Simulation summary

PBEsol predicts that BeZn2S2Se in P3m1 has a hole effective mass mh* harmonically averaged over directions of 0.352 m0, a Voigt–Reuss–Hill shear modulus of 36.59 GPa, a polycrystalline Young's modulus (Hill) of 94.83 GPa, an elastic constant C11 of 128.5 GPa and an elastic constant C12 of 51.17 GPa. r²SCAN gives V2Ni3Si in P63/mmc a G of 121 GPa and a modulus of elasticity in tension of 306 GPa. EAM (force field) gives D022 TaAl3 an elastic constant C11 of 116.0 GPa, an elastic constant C12 of 156.6 GPa, an elastic constant C13 of 92.47 GPa, an elastic constant C33 of 110.4 GPa and an elastic constant C44 of 33.24 GPa. r²SCAN predicts that LiRh2Sb in F-43m has a density of 9.25 g/cm3, an energy relative to competing phases of 340 meV/atom, an atomisation energy per atom of 4.01 eV/atom and a DOS at EF of 0.78 per eV per atom. r2SCAN+rVV10 predicts that Tl2PdSe2 in Pbam has a cell volume per atom of 25.4 Å^3/atom. r2SCAN+U gives NaNiMnO4 in P21/m a density of 4.21 g/cm3 and an energy relative to competing phases of 18 meV/atom. PBEsol predicts that potarite (PdHg) in P4/mmm has a lowest Γ-point phonon frequency excluding acoustic modes (imaginary reported as negative) of 125.7 cm⁻¹. HSE06 gives Na3H(CN2) in P63/mmc a computed minimum direct band gap of 4.13 eV and a density of 1.87 g/cm3. r2SCAN with independent particles and HSE06's gap gives K2O in P42/mnm an independent-particle electronic dielectric constant of 2.89, a difference in optical absorption threshold between polarizations of 0.27 eV, a theoretical maximum solar cell efficiency for a film 500 nm thick of 19.1 % and an α(589 nm) of 2.51 per μm. DD-r2SCANH with spin-orbit coupling predicts that CaGa2O4 in P21/c has a DD-r2SCANH minimum direct gap minus fundamental gap of 0.00 eV. HSE06 gives Pd3BrCl5 in P-1 a computed minimum direct band gap of 2.29 eV. PBE predicts that Ti6PdI in Pm-3 has a net spin moment of 0.00 μ_B/atom. VASP (PBEsol with hybrid band edges) predicts that AlSb, doped with 10^19.3 cm⁻³ Ge, grown at 900 °C with anion share 0 has a base-10 logarithm of the hole concentration per cm³ of 19.18, a log10 dopant solubility [cm^-3] of 20.16 and a dopant supersaturation of -0.241 eV. r²SCAN gives Ga2CrMoO6 in R3 a net spin moment of 0.00 μ_B/atom. GW (G₀W₀@PBEsol) gives rock-salt PbSe in Fm-3m (+2% uniaxial strain along [110]) a computed E_gap of 0.57 eV. Experimentally, unstrained PbSe (Fm-3m) has a band gap of 0.27 eV (powder, diffuse reflectance). r²SCAN predicts that Sc2Au2Pb in P4/mbm has a density of 10.93 g/cm3, an energy relative to competing phases of 11 meV/atom, an atomisation energy per atom of 4.27 eV/atom and a DOS at EF of 0.40 per eV per atom. PBE predicts that the point defect N_{C} (next to 3 Si and 1 Ta) in TaSiC2 in P3m1 (ε_biaxial = +4.5%, strain plane (0001) in the ordered-cell basis, N doping level 12.5%) has an average DOS within approximately ±0.4 eV of the Fermi level of 0.305 states/eV per atom. r2SCAN+rVV10 predicts that SrB6O10 in Cm has a computed minimum direct band gap of 4.80 eV. HSE06 gives ordered W0.5Mo0.5F3 in P4/mmm a net spin moment of 0.00 μ_B/atom. PBEsol predicts that OsGe in P213 (+1.6% equibiaxial strain in (111)) has a cell volume per atom of 14.9 Å^3/atom. r2SCAN+rVV10 gives Rb4BeP2 in R-3m a computed minimum direct band gap of 1.45 eV. PBE predicts that Pd2ZrIn in Fm-3m has a density of 9.56 g/cm3, an energy relative to competing phases of -34 meV/atom, an atomisation energy per atom of 4.68 eV/atom and a DOS at EF of 0.71 per eV per atom. RPBE gives hcp Rh in P63/mmc (remark: doubtful) an average Fermi velocity of 3.879 10⁵ m/s. rVV10 predicts that an isolated sheet of VCr2Se2Te4 in C2/m (number of layers: 2) has an energy of cleavage of 0.55 J/m2. r²SCAN gives LiPtGe in P63/mmc a net spin moment of 0.00 μ_B/atom. PBEsol gives ordered ZnS0.5Te0.5 in P-4m2 (-1.5% equibiaxial strain in (001)) an aggregate shear-wave velocity VS of 2.297 km/s and a Debye temperature derived from elastic moduli of 269.0 K. r²SCAN gives O3-NaCoO2 (biaxially strained by +1% in the (0001) plane, cell otherwise fixed) (remark: doubtful) a hole effective mass mh* harmonically averaged over directions of 4.188 m0. Stillinger-Weber (force field) gives wurtzite GaN (-2.25% equibiaxial strain in (0001)) a ΔE vs. the undeformed cell of 15.25 meV/atom and an average in-plane normal stress (+ tensile, − compressive) of -9.728 GPa. the study of a defect (r2SCAN+rVV10, against HSE06's band edges) predicts that the point defect H_{i} in CdSc2Se4 in Fd-3m has a ΔEf of the defect at midgap under optimal growth conditions for its formation of 1.43 eV. r²SCAN predicts that Ce8Re13B12 in R-3m has a computed E_gap of 0.00 eV. r2SCAN+U gives Cs2NiO3 in C2/m a density of 4.71 g/cm3 and an energy relative to competing phases of 52 meV/atom. r²SCAN gives hcp Mg in P63/mmc (+1.5% equibiaxial strain in (0001)) a cell volume per atom of 23.1 Å^3/atom. In experiments on unstrained Mg (P63/mmc), the volume is 23.79 Å³/atom (diffraction).